Simulation summary

compound  symmetry  system  functional  remark  result  measured
AgCuTiSe3  P21/m  -  DFT (r2SCAN)  -  energy above the hull (EAH) 46 meV atom⁻¹; E_coh 3.86 eV per atom; crystal density 5.98 g/cc  -
double perovskite Ba2MgWO6  Fm-3m  -  hybrid DFT (HSE06)  -  HSE06 bulk modulus 133 GPa; shear modulus (HSE06) 80 GPa; HSE06 Young's modulus 199 GPa  bulk modulus 137 GPa (powder, high-pressure equation of state)
Cu₂CaF₆  C2/m  -  hybrid DFT (HSE06)  -  optical dielectric constant 2.21; refraction index 1.49; linear birefringence 0.097; reflectance R (hν < Eg) 0.038; electronic polarisability 8.31 Å³ per formula unit  -
SrCa5O6  C2/m  at 300 K  DFT (r2SCAN)  -  cubic anharmonic force as a percentage of the harmonic force at classical thermal displacements 14; Γ_4ph as a percentage of Γ_total for heat-carrying phonons 7  -
Zn4GaAl  Pmmm  -  DFT (r2SCAN)  -  3d orbital population per Zn atom (occupied states) 10; occupied Zn 3d band centre relative to EF -7.93 eV; 4s orbital population per Ga atom (occupied states) 1.5; occupied Ga 4s band centre relative to EF -6.45 eV; 4p orbital population per Ga atom (occupied states) 3.0; occupied Ga 4p band centre relative to EF -4.23 eV  -
BaSbF₅  Pbcm  at 300 K  DFT (r2SCAN)  -  cubic anharmonic force as a percentage of the harmonic force at classical thermal displacements 21; Γ_4ph as a percentage of Γ_total for heat-carrying phonons 18; percentage contribution of tunneling to thermal conductivity 37  -
Ir₃Mg  Imm2  -  PET-OMat-S (machine-learned potential)  -  volume 14.7 Å3/atom  -
RuNi₂Y₆  Immm  -  DFT (r2SCAN)  -  free-carrier plasma energy without interband screening 1.72 eV; lowest of the three principal unscreened plasma energies 1.45 eV; first (lowest) plasmon energy 12.39 eV; localised surface plasmon Q factor (−ε1/ε2) for 633 nm light 0.03; solar absorptance of an opaque sample 44 %; visible transmittance T_vis at a film thickness of 10 nm 23 %  -
Na₂Cu(SO₄)₂·6H₂O  P2₁/c  -  r2SCAN+U  -  E_f -1.37 eV per atom  -
Ga₆Cu₆La  Immm  -  DFT (r2SCAN)  -  reflectance dip wavelength 720 nm; R_min at the reflectivity dip 61 %  -
Mn₅La₁₂C₁₅  P6̄2m  -  DFT (r2SCAN)  -  2p orbital population per C atom (occupied states) 3.1; occupied C 2p band centre relative to EF -3.27 eV  -
Nb₄Si₃  I4/mcm  -  DFT (r2SCAN)  -  volume 17.4 Å3/atom  -
Sr7ZnIr16O48  P31m  (0001) surface  DFT (r2SCAN)  -  specific surface energy 0.63 J/m^2  -
NiZr₃O(010) slab  Cmcm  outermost layer 2 O, subsurface Zr and, on the other side, outermost layer Zr, subsurface 2 Zr  DFT (r2SCAN)  -  surface energy averaged over both terminations 1.67 J/m^2; mean tensile surface stress averaged over in-plane directions 0.5 N/m  -
ZrHfO₄  Pc  La_Zr–Al_Hf center, an ordered alloy  hybrid DFT (HSE06)  Al_Hf–La_Zr can rearrange into a lower defect  metastable (2−/−) charge transition level above the VBM 1.28 eV; metastable (2−/−) charge transition level below the CBM 4.30 eV  -
AlInPAs  P3m1  -3% uniaxial strain along [1-100]  M11  -  computed lowest direct band-gap energy E_dir 5.610 eV  -
GaIn₂Cu₃Se₆  C2  small electron polaron  DFT (r2SCAN)  no self-trapped carrier was found  polaron binding energy 0.00 eV  -
CoGe  P63/mmc  -  DFT (r2SCAN)  -  Ge quadrupolar coupling constant CQ (absolute value) 17.3 MHz; highest nuclear quadrupole resonance frequency of germanium 2.89 MHz  -
SnNb₆Ti₂  C2/m  -  DFT (r2SCAN)  -  volume 18.2 Å3/atom  -
BiFeO₃(112̄0) on top of Ca₃WO₆(010)  -  -  r2SCAN+rVV10  -  interfacial work of separation 2.29 J/m^2; minimum atom–atom distance between film and substrate 1.87 Å; interface dipole (ID) 1.00 eV  -
Zn₈RuSc₃  P3m1  -  DFT (r2SCAN)  -  main component Vzz of the EFG tensor at Ru 1.32 ×10²¹ V/m²; Ru-site field-gradient asymmetry parameter 0.00; Ru quadrupolar coupling constant CQ (absolute value) 14.7 MHz; highest nuclear quadrupole resonance frequency of ruthenium 4.40 MHz  -
GdNO₅H₂  P2₁  -  LAK  -  E_f -1.63 eV per atom  -
EuNa₂P₄O₁₂  P4/nbm  -  DFT (r2SCAN)  -  saturation magnetization 0.34 T  -
Sn₇Ge₂Si₅  Imm2  point defect Al_Sn (site 6 of 7), 1 in 14  WC  doubtful: it includes the strain energy of another functional's geometry  substitutional energy 0.01 eV  -
La12Co5Sb  Immm  -  DFT (r2SCAN)  -  net spin moment 0.00 μB per atom  -
ULa₂Rb₃Te₆  C2/m  -  r2SCAN+rVV10 shifted to the HSE06 gap  -  RI at 589 nm (close to the ab-plane normal) 2.34; n (E ∥ b, λ = 589 nm) 2.38; principal refractive index at 589 nm (5° from a) 2.38  -
cubic HfPbO₃  -  -  DFT (r2SCAN)  -  computed dE_g^dir/d ln V -0.56 eV; K 179 GPa  HfPbO3 (orthorhombic perovskite, Pbam): bulk modulus 142 GPa
Zr₂BiNaO₆  Imm2  -  DFT-PBEsol  -  volume 13.3 Å3/atom  -
CuSc₆P₂  P6̄2m  -  PET-OMat-S (machine-learned potential)  -  bulk modulus B 83 GPa  -
Nb₄CN₃  P3̄m1  -  r2SCAN-L  -  volume 10.8 Å3/atom  -
ZrRhGa  P63/mmc  -  hybrid DFT (HSE06)  without LO-TO splitting  highest optical phonon frequency at Γ 243 cm⁻¹  -
Y₅Si₃(0001) slab  P6₃/mcm  outermost layer Y₃Si₃, subsurface 2 Y and, on the other side, outermost layer 2 Y, subsurface Y₃Si₃  DFT (r2SCAN)  -  surface energy averaged over both terminations 1.22 J/m^2; mean tensile surface stress averaged over in-plane directions 0.4 N/m  -